Within r²SCAN, β-FeP4 (C2/c) is found to have an electron density of states mass of 1.5 m_e, an effective density of conduction states at 300 K of 4.6e+19 per cm³, a distance to the next conduction band of 0.01 eV, a hole mass of 0.98 m_e, a hole density of states mass of 2.9 m_e and an effective density of valence states at 300 K of 1.3e+20 per cm³.
tetragonal Cr1 Ir1 (P4/mmm) was studied in SCAN, where its theoretical band gap equals 0.00 eV.
Within HISS, SrAg2SnGe (Imm2) is found to have a volume of 23.4 Å³ per atom.
Within r²SCAN, monoclinic Au5 La5 Ni2 (C2/m) is found to have an electrons per atom (filled shells, Au 5d) of 9.5 and a band centre from the Fermi level (filled shells, Au 5d) of -4.99 eV.
monoclinic ordered Ga0.25Al0.75N (Cm) was studied in r²SCAN, where its mean electron effective mass equals 0.29 electron masses.
Within r²SCAN, Yb2Zr4O11 (Cm) is found to have an electrons per atom (filled shells, Yb 5d) of 1.1, a band centre from the valence band top (filled shells, Yb 5d) of -3.17 eV, an electrons per atom (filled shells, Yb 4f) of 13.1, a band centre from the valence band top (filled shells, Yb 4f) of -1.17 eV, an electrons per atom (filled shells, Zr 4d) of 1.7 and a band centre from the valence band top (filled shells, Zr 4d) of -3.56 eV.
Ba2AuBi (Fm-3m) was studied in r2SCAN+rVV10, where its density equals 7.97 g/cm³, its energy above competing phases equals 24 meV/atom and its cohesive energy equals 3.73 eV/atom.
triclinic Hg1 S6 Zn5 (P1) was studied in rVV10, where its bulk modulus equals 65 GPa.
trirutile-type Al2TeO6 was studied in G0W0 from r2SCAN (with r2SCAN's spin-orbit coupling added), where its theoretical least direct gap by G0W0 with spin-orbit coupling equals 5.31 eV and its theoretical excess of the least direct gap over the band gap by G0W0 with spin-orbit coupling equals 0.00 eV.
Ti2AlC MAX phase was studied in PBE, where its isotropic shear modulus equals 114 GPa, its isotropic Young's modulus equals 267 GPa, its isotropic Poisson's ratio equals 0.176, its elastic constant C11 equals 303 GPa, its elastic constant C12 equals 62.2 GPa and its elastic constant C13 equals 59.6 GPa. In the lab, it shows a shear modulus of 118.8 GPa (polycrystal, 298 K, resonant ultrasound spectroscopy), a Young's modulus of 277 GPa (MAX phase) and a Poisson's ratio of 0.19 (polycrystal, ultrasonic speeds of sound).
Within anisotropic Eliashberg theory in PBEsol, YSc2Se3 (P-3m1) is found to have a superconducting temperature by anisotropic Eliashberg theory of 6.7 K.
Within r²SCAN, Ba3NiIr2O9 (P63/mmc) is found to have a sizes of spin moments (with spin-orbit coupling, Ni) of 1.72 μB, a sizes of spin moments (with spin-orbit coupling, Ir) of 0.76 μB, a sizes of spin moments (with spin-orbit coupling, O) of 0.18 μB and a net spin moment (with spin-orbit coupling) of 5.68 μB per formula unit.